DFT results

formula & space group & system & theory & mean atomic volume [Å³/atom] & experimental value \\
\hline
orthorhombic CdP2 & - & at 4 GPa & GGA-PBEsol & 22 & CdP2 (Pna21) at ambient pressure: volume 23.07 Å³/atom (diffraction) \\
PbB2S4 & I422 & - & HSE & 19 & - \\
GeTeSe & Cc & - & r2SCAN+rVV10 & 31 & - \\
TiNb3Fe8 & R3m & - & r²SCAN & 14 & - \\